DFT-PBEsol predicts that MoTaNbC3 (space group P4mm) has an elastic stiffness constant C33 of 760.4 GPa, an elastic stiffness constant C44 of 137.8 GPa, a polycrystalline Poisson's ratio ν (Hill average) of 0.259, a longitudinal wave velocity of the polycrystalline aggregate of 7.566 km/s, an isotropic aggregate V_S of 4.317 km/s and a Debye temperature Θ_D from the average sound velocity of 648.1 K.
DFT (r2SCAN) predicts that Co3Sc4 (space group No. 166) (on the lattice of Sc4Ir3) has an elastic stiffness constant C33 of 74.42 GPa, an elastic stiffness constant C44 of 47.42 GPa, a polycrystalline Poisson's ratio ν (Hill average) of 0.293, a longitudinal wave velocity of the polycrystalline aggregate of 4.711 km/s, an isotropic aggregate V_S of 2.550 km/s and a Debye temperature Θ_D from the average sound velocity of 319.8 K.
DFT-PBEsol predicts that BeLi2Br4 (space group I-42m) has an elastic stiffness constant C33 of 22.20 GPa, an elastic stiffness constant C44 of 9.04 GPa, a polycrystalline Poisson's ratio ν (Hill average) of 0.325, a longitudinal wave velocity of the polycrystalline aggregate of 2.622 km/s, an isotropic aggregate V_S of 1.336 km/s and a Debye temperature Θ_D from the average sound velocity of 150.9 K.
optB88-vdW predicts that AlB2-type MgB2 has an elastic stiffness constant C33 of 268 GPa, an elastic stiffness constant C44 of 68.7 GPa and an elastic stiffness constant C66 of 184 GPa.
B3LYP gives cubic TiSrO3 (space group No. 221) an elastic stiffness constant C33 of 330 GPa, an elastic stiffness constant C44 of 122 GPa and an elastic stiffness constant C66 of 122 GPa. Experiment gives it a C44 of 123.6 GPa (single crystal, 293 K, ultrasonic).
DFT (LDA) gives B2 MgAg (space group Pm-3m) an elastic stiffness constant C33 of 101 GPa, an elastic stiffness constant C44 of 60.6 GPa and an elastic stiffness constant C66 of 60.6 GPa. Measurements on it find a C44 of 49.4 GPa (beta', single crystal, 200 K).
DFT (r2SCAN) predicts that ordered ScP0.5Sb0.5 (space group No. 194) has an elastic stiffness constant C33 of 149.0 GPa, an elastic stiffness constant C44 of 73.26 GPa, a polycrystalline Poisson's ratio ν (Hill average) of 0.247, a longitudinal wave velocity of the polycrystalline aggregate of 5.798 km/s, an isotropic aggregate V_S of 3.360 km/s and a Debye temperature Θ_D from the average sound velocity of 396.2 K.
WC predicts that BiCa2I (space group No. 123) has an elastic stiffness constant C33 of 105.9 GPa, an elastic stiffness constant C44 of 11.91 GPa, a polycrystalline Poisson's ratio ν (Hill average) of 0.275, a longitudinal wave velocity of the polycrystalline aggregate of 3.334 km/s, an isotropic aggregate V_S of 1.859 km/s and a Debye temperature Θ_D from the average sound velocity of 192.2 K.
DFT-PBEsol predicts that CuNbB (space group No. 189) has an elastic stiffness constant C33 of 388.1 GPa, an elastic stiffness constant C44 of 194.3 GPa, a polycrystalline Poisson's ratio ν (Hill average) of 0.248, a longitudinal wave velocity of the polycrystalline aggregate of 7.330 km/s, an isotropic aggregate V_S of 4.244 km/s and a Debye temperature Θ_D from the average sound velocity of 626.9 K.
HSE06+D3 gives triclinic WCuO4 (space group No. 2) an elastic stiffness constant C33 of 209 GPa, an elastic stiffness constant C44 of 83.7 GPa and an elastic stiffness constant C66 of 80.4 GPa.
DFT-PBEsol gives Al2TiSr3O9 (space group No. 164) an elastic stiffness constant C33 of 303.6 GPa, an elastic stiffness constant C44 of 97.68 GPa, a polycrystalline Poisson's ratio ν (Hill average) of 0.255, a longitudinal wave velocity of the polycrystalline aggregate of 7.721 km/s, an isotropic aggregate V_S of 4.426 km/s and a Debye temperature Θ_D from the average sound velocity of 654.8 K.
hybrid DFT (HSE06) gives AlSc2Cs3Sb3H3 (space group No. 146) an elastic stiffness constant C33 of 25.24 GPa, an elastic stiffness constant C44 of 10.34 GPa, a polycrystalline Poisson's ratio ν (Hill average) of 0.311, a longitudinal wave velocity of the polycrystalline aggregate of 3.053 km/s, an isotropic aggregate V_S of 1.598 km/s and a Debye temperature Θ_D from the average sound velocity of 167.2 K.
rVV10 predicts that zircon-type ZrSiO4 has an elastic stiffness constant C33 of 435 GPa, an elastic stiffness constant C44 of 101 GPa and an elastic stiffness constant C66 of 45.5 GPa. As measured, ZrSiO4 (I41/amd) has a C33 of 500.4 GPa (zircon, 293 K, resonant ultrasound spectroscopy), a C44 of 113.5 GPa (zircon, 293 K, resonant ultrasound spectroscopy) and a C66 of 48.5 GPa (zircon, single crystal, nonmetamict).
DFT (r2SCAN) predicts that CoRu3Nb2 (space group No. 166) has an elastic stiffness constant C33 of 445.5 GPa, an elastic stiffness constant C44 of 100.8 GPa, a polycrystalline Poisson's ratio ν (Hill average) of 0.330, a longitudinal wave velocity of the polycrystalline aggregate of 6.273 km/s, an isotropic aggregate V_S of 3.157 km/s and a Debye temperature Θ_D from the average sound velocity of 430.7 K.
DFT (r2SCAN) predicts that ZnCaSr4 (space group No. 123) has an elastic stiffness constant C33 of 23.28 GPa, an elastic stiffness constant C44 of 10.07 GPa, a polycrystalline Poisson's ratio ν (Hill average) of 0.278, a longitudinal wave velocity of the polycrystalline aggregate of 3.074 km/s, an isotropic aggregate V_S of 1.704 km/s and a Debye temperature Θ_D from the average sound velocity of 159.4 K.
optB86b-vdW gives MnB4 (space group No. 14) an elastic stiffness constant C33 of 532 GPa, an elastic stiffness constant C44 of 234 GPa and an elastic stiffness constant C66 of 229 GPa.